First-principles data

Crystal	Symmetry	Case	experimental value	Functional	Calculated energy band gap [eV]
Na2TaNbO4	P-3m1	-	-	HSE06	2.08
W2C	P-31m	+0.8% uniaxial strain along [0001]	unstrained W2C (orthorhombic, Pbcn): band gap 0 eV (metallic, no gap)	HSE12s	0.00
skippenite (Bi2Se2Te)	R-3m	-	Bi2Se2Te (alloy, R-3m): band gap 0.25 eV (ARPES at 10-80 K)	HSE06+D3(BJ)	1.04
MnSnF6	R-3	-	-	GW (G₀W₀@r2SCAN)	5.61